B<sub>4</sub>N<sub>4</sub>Te<sub>3</sub> [P2] by r2SCAN with independent particles and r2SCAN's gap -> high-frequency dielectric constant ε<sub>∞</sub> in the independent-particle approximation 9.86, polarization-dependent absorption edge shift 0.30 eV
cubic ZrC by DFT (PBEsol) -> mean atomic volume 12.7 Å3/atom [lab value: volume = 12.98 Å³/atom (298 K, diffraction)]
AlN, -1.5% biaxial strain in the (0001) plane by DFT (PBEsol) -> CBM effective mass 0.31 m0
double perovskite Ca<sub>2</sub>FeOsO<sub>6</sub> by r2SCAN meta-GGA -> max. atomic moment 3.73 μB, magnetization 0.00 T, min(E<sub>non</sub>-FM) − E<sub>FM</sub> -148 meV per magnetic atom
NiMn<sub>4</sub>O<sub>8</sub> [R-3m] by r2SCAN+rVV10 -> mean atomic volume 10.9 Å3/atom
Si10O19 [P1] by r2SCAN meta-GGA (remark: or more) -> largest principal value of the conduction-band effective mass tensor 50 m0, m<sub>h</sub>* along the heaviest direction 50 m0
WGeSi [Cm] by DFT (PBEsol) -> density of states within about 0.2 eV of the Fermi energy 0.159 states/eV per atom
CrAsO<sub>4</sub> [P2<sub>1</sub>/c] by r2SCAN meta-GGA -> theoretical smallest valence-to-conduction band separation at the same k-point 2.14 eV
Li2AuF5 [C2/c], element: Au by r2SCAN, harmonic -> r2SCAN-calculated lowest optical vibrational frequency at Γ (minus sign for imaginary modes) -28 cm-1, largest vibrational wavenumber at the Brillouin-zone centre (r2SCAN, LO shift omitted) 656 cm-1, r2SCAN minimum phonon frequency ω<sub>min</sub> over cell-doubling modes (< 0 if imaginary) -23 cm-1, r²SCAN minimum phonon frequency (negative if imaginary, otherwise set to 0) -28 cm-1, highest r2SCAN phonon frequency 684 cm-1
ThCr2Si2-type ScCo<sub>2</sub>Si<sub>2</sub> by r2SCAN+rVV10 -> magnetic moment 0.00 μ_B/atom
Cs<sub>2</sub>MnO<sub>4</sub> [Cmc2<sub>1</sub>] by r2SCAN+U -> theoretical smallest valence-to-conduction band separation at the same k-point 0.41 eV
ZrWSi<sub>2</sub> [P-6m2] by DFT (PBEsol) -> lowest ω<sub>opt</sub>(Γ) (< 0 if imaginary) 149.2 cm-1
B2 YMg by r2SCAN meta-GGA -> formation enthalpy -0.11 eV/atom [lab value: formation enthalpy = -25.2 kJ/mol (powder)]
bcc Ag by DFT (PBEsol) -> mean atomic volume 16.8 Å3/atom [lab value: Ag (Fm-3m): volume = 17.06 Å³/atom (diffraction)]
NbO [Pm-3m] by DFT (PBEsol) -> Poisson's ratio from the Hill-averaged bulk and shear moduli 0.254, longitudinal wave speed c<sub>L</sub> in a polycrystal 8.018 km/s, transverse wave speed c<sub>T</sub> in a polycrystalline solid 4.602 km/s, Debye temperature from elastic constants 660.3 K [lab value: Debye temperature = 657 K (ordered defect NaCl, calorimetric, extrapolated to 0 K)]
Ta<sub>2</sub>RuCu [I4/mmm] by r2SCAN meta-GGA -> density of states within about 0.2 eV of the Fermi energy 0.665 states/eV per atom, average Fermi velocity 4.937 10⁵ m/s, direction-averaged Drude plasma frequency 5.741 eV, intraband plasma frequency ω<sub>p</sub> (E ∥ ab) 5.841 eV, unscreened plasma frequency along c 5.535 eV, ρ<sub>0λ</sub> averaged over transport directions 8.430 10⁻¹⁶ Ω m²
3R-WS<sub>2</sub> [R3m], 2D form, 5 layers by PBE+D3(BJ) -> cleavage energy 0.59 J/m^2
BeF<sub>2</sub> [P6/m] by r2SCAN+rVV10 (remark: without LO-TO splitting) -> top zone-centre optical mode 981 cm-1
NaBiS<sub>2</sub> [Fd-3m] by r2SCAN meta-GGA -> formation enthalpy -0.88 eV/atom
SrMnAsF [P4/nmm] by r2SCAN meta-GGA -> crystallographic density D<sub>x</sub> 5.06 g/cm^3, E<sub>hull</sub> (compound itself excluded from the hull) -55 meV atom⁻¹, atomisation energy per atom 4.42 eV/atom
AgAuO<sub>2</sub> [P2<sub>1</sub>/c] by r2SCANh -> theoretical E<sub>g</sub> 1.56 eV
Cs2SbBr6 [Fm-3m] by r2SCAN+rVV10 -> optical transmission window width above the lowest-energy plasmon 1.26 eV, photon-energy span of the hyperbolic band 0.00 eV, chroma C* 7, CIELAB lightness 40, CIELAB a* 3, b* value -7
NiAs-type TiS by DFT (PBEsol) -> a-axis lattice constant 3.207 angstrom, lattice parameter c 6.415 angstrom, crystallographic density D<sub>x</sub> 4.646 g/cm^3, mean distance to the closest neighbouring atom 2.450 angstrom [lab value: a = 3.305, c = 6.36 Å, density = 4.46 g/cm³ (hexagonal, theoretical density)]
BaAlGeH [P3m1] by G0W0 with spin-orbit coupling -> theoretical E<sub>g</sub> 1.27 eV